DFT results

compound & space group & experiment & theory & remark & formation enthalpy [eV/atom] \\
\hline
Al3Ga3Sb4As2 & P3m1 & - & MS2 & doubtful: it includes the strain energy of another functional's geometry & -0.26 \\
CaN2Cl2 & C2/m & - & MACE-MPA-0+D3(BJ) (machine-learned potential) & - & -1.63 \\
Na3AlF6 (trisodium hexafluoroaluminate) & P21/c & formation enthalpy -3309.5 kJ/mol, or -3.4301 eV/atom (cryolite, 298 K) & revPBE+D3 & - & -3.12 \\
PdCs2I6 & I4/mmm & - & r2SCAN+rVV10 & - & -0.93 \\
In4BaSb2 & C2/m & - & DFT (r2SCAN) & doubtful: it includes the strain energy of another functional's geometry & -0.37 \\
ordered Ga0.75Al0.25Sb0.25As0.75 & Pm & - & hybrid DFT (HSE06) & - & -0.41 \\
C5H11F3N2 & P-1 & - & r2SCAN+rVV10 & - & -0.57 \\
Cu2AuIr & R3m & - & hybrid DFT (HSE06) & - & 0.15 \\
GaTiNi2 & P63/mmc & GaTiNi2 (Fm-3m): formation enthalpy -170 kJ/mol (298 K, direct reaction calorimetry) & DFT (r2SCAN) & - & -0.52 \\
Ta4SiC2 & Cmcm & - & DFT (r2SCAN) & - & -0.63 \\
Mg2Pb & Fm-3m & formation enthalpy -52.72 kJ/mol (antifluorite, 300 K) & DFT (r2SCAN) & - & -0.17 \\
CoLuC2 & Amm2 & - & DFT (r2SCAN) & - & -0.37 \\